DFT results

Sc₂SiTe in I4₁/amd, no. 141 by r²SCAN+rVV10 => net spin moment 0.00 Bohr magnetons per atom
V₄C₂PS in P-6m2, no. 187, (11-20) surface, d_slab = 7.6 Å by PBEsol => vacuum work function 5.07 eV
BaYbSi₄N₇ in P6₃mc, no. 186 by r2SCAN (remark: without LO-TO splitting) => highest-frequency Γ mode without LO–TO splitting 1037 cm-1
K₄SiO₄ in P2₁/c, no. 14 by r2SCAN => average Bader volume of K 20.0 Å3, average Bader volume of Si 3.0 Å3, average Bader volume of O 18.5 Å3
C₁₂H₈Cl₂N₂O₅ in P-1, no. 2 by r²SCAN+rVV10 => n-type DOS effective mass 18 m_0, conduction band effective density of states Nc at 300 K 1.9e+21 cm^-3, splitting between the lowest and second-lowest conduction bands 0.16 eV, effective mass of holes 3.7 m_0, hole density-of-states effective mass 6.1 m_0, 300 K effective density of valence-band states NV 3.8e+20 cm^-3
bixbyite In2O3 in Ia-3, Hf on In's site next to interstitial O by HSE06 => association energy ((Hf_In–Oᵢ) (q = +2) formed from Hf_In (q = +1) + Oᵢ (q = +1), energy cost of separating the pair) -0.09 eV, association energy ((Hf_In–Oᵢ) (q = +1) formed from Hf_In (q = +1) + Oᵢ (q = 0), energy cost of separating the pair) 0.64 eV, association energy ((Hf_In–Oᵢ) (q = -1) formed from Hf_In (q = +1) + Oᵢ (q = -2), energy cost of separating the pair) 1.43 eV
SrCuSbOSe2 in P21/m by r2SCAN => rms displacement of Sb along the a axis at 298 K 0.130 Å, Sb rms displacement from equilibrium along b, ⟨u_b²⟩^(1/2), at 298 K 0.109 Å, Sb c-axis RMS displacement at 298 K 0.116 Å, rms displacement of O along the a axis at 298 K 0.104 Å, O rms displacement from equilibrium along b, ⟨u_b²⟩^(1/2), at 298 K 0.100 Å, O c-axis RMS displacement at 298 K 0.104 Å
Ta₂TiMo₉ in Immm, no. 71 by HSE06 => E_f -0.13 eV atom⁻¹
CuFeS₄ in P2/m, no. 10 by HSE06 => magnitude of the largest Fe magnetic moment within atomic spheres 0.27 μ_B, magnitude of the largest Cu magnetic moment within atomic spheres 0.18 μ_B
MnGe in P6₃/mmc, no. 194 by r2SCAN => 3d-projected electron count per Mn site in the occupied bands 5.7, occupied Mn 3d band centre relative to EF -2.76 eV, 4s-projected electron count per Ge site in the occupied bands 1.6, occupied Ge 4s band centre relative to EF -8.70 eV, 4p-projected electron count per Ge site in the occupied bands 3.1, occupied Ge 4p band centre relative to EF -2.89 eV
Rh2Pd2Pt3 in C2/m by r²SCAN + spin-orbit coupling => hardness parameter κ 2.70, BH_max limit 33 kJ/m³, spin-only saturation magnetization μ₀M_s 0.41 T
CuAsSe₂ in Pnma, no. 62, 2D sheet, number of layers: 2 by MACE-MPA-0+D3(BJ) (machine-learned potential) => cleaving energy 0.74 J/m²
Pd₅Sn in C2/m, no. 12 by r²SCAN-L => density of states within about 0.2 eV of the Fermi energy 0.573 states/eV per atom
Sn₃F₈ in P2₁/c, no. 14 by r²SCAN+rVV10 => average Bader volume of Sn 17.4 Å3, average Bader volume of F 14.1 Å3
Al₂BiSbO₈ in Immm, no. 71 by PBEsol => lowest ω_opt(Γ) (< 0 if imaginary) 69.79 cm-1
LiAcOsH₆ in P-6m2, no. 187 by r²SCAN shifted to the HSE06 gap => calculated onset–gap separation (E_onset − E_gap) 0.61 eV, lowest photon energy with direct absorption coefficient α_dir ≥ 10 μm⁻¹ 2.51 eV, coefficient of direct absorption for 589 nm light 5.1 per μm, photovoltaic efficiency limit of a 0.5 μm film from direct optical transitions 16.2 %
CaAg2Au4Ga in R-3m by r2SCAN => density of states at the Fermi energy including spin-orbit interaction 0.25 per eV per atom
SbAsS₃ in Pnma, no. 62, (100) surface by r²SCAN+rVV10 => surface energy per unit area 0.23 J/m²
Mg2AlTaN4 in Pmn21 by r2SCAN => effective mass of electrons 1.10 m_0
TaNbN₃ in R-3, no. 148, (0001) surface by r2SCAN => surface energy per unit area 2.07 J/m²
amorphous 5.8Nb₂O₅–94.2TeO₂ (mol%) by r²SCAN+rVV10 (remark: a learned potential made the glass) => electronic dielectric constant 4.67, static relative permittivity 25.6
HfSTe in P3m1, no. 156 by TM => density of states within about 0.4 eV of the Fermi energy 0.232 states/eV per atom
RbNiNpS₄ in P2₁/m, no. 11 by r2SCAN => mean atomic volume 23.9 Å³/atom
Ta₄CrSi₃ in I4/mcm, no. 140 by r2SCAN => Ta 5d projected DOS at the Fermi level (states/eV per Ta atom) 0.56, Cr 3d projected DOS at the Fermi level (states/eV per Cr atom) 0.61, Si 3p projected DOS at the Fermi level (states/eV per Si atom) 0.12
Pb₃Fe/a-HfO₂ gate stack by r²SCAN with HSE06 band edges (remark: a learned potential made the glass; doubtful) => φBp 3.678 eV
NaAuO₂ in Cmcm, no. 63, electrons as charge carriers by HSE06 + spin-orbit coupling => thermoelectric power (TEP) at 900 K with doping of 1e+18 per cubic centimetre -707 uV/K, thermoelectric power (TEP) at 900 K with doping of 1e+19 per cubic centimetre -509 uV/K, thermoelectric power (TEP) at 900 K with doping of 1e+20 per cubic centimetre -313 uV/K, thermoelectric power (TEP) at 900 K with doping of 1e+21 per cubic centimetre -140 uV/K
Ba₂MgCu₃As₄ in P-4m2, no. 115 by r2SCAN => E_f -0.73 eV atom⁻¹
C40 CrSi2 in P6222 by r2SCAN => lowest ω_opt(Γ) (< 0 if imaginary) 210.6 cm-1, mean κ_lat (T = 300 K) 27.02 W/(m·K), in-plane (⊥ c) lattice thermal conductivity at 300 K 24.14 W/(m·K), κL along the c axis at 300 K 32.79 W/(m·K), direction-averaged lattice contribution to the thermal conductivity at 300 K with every element isotopically pure 28.77 W/(m·K) [measured: thermal conductivity = 6 W/(m K) (ceramic, 298 K, pressed and sintered), thermal conductivity = 10.5 W/(m K) (single crystal, in the basal plane, 300 K, less the electrons' part), thermal conductivity = 14.5 W/(m K) (single crystal, along c, 300 K, less the electrons' part)]
TiTa₂Ir₉ in P4/mmm, no. 123 by r2SCAN => volume-normalized absorption cross section of a small nanosphere in water (400–700 nm) 5.7 μm²/μm³, volume-normalized absorption cross section of a small nanosphere in water (700–1350 nm) 3.8 μm²/μm³
CuZn2SeO6 in C2/c by r²SCAN+U => nearest-neighbour Se–O distance 1.79 Å, nearest-neighbour Zn–O distance 1.93 Å, nearest-neighbour Cu–O distance 1.97 Å
Hf₂TiPt₄Sb₄ in I-42m, no. 121 by HSE06 + spin-orbit coupling => intrinsic carrier concentration at 600 K 6.5e+14 cm^-3, intrinsic carrier concentration at 900 K 7.4e+16 cm^-3
F-43m BeSe(100)/P-42₁m AgYTe₂(001) by r²SCAN+rVV10 => interfacial work of separation 0.938 J/m², shortest distance across the interface 2.54 Å, interface dipole 1.05 eV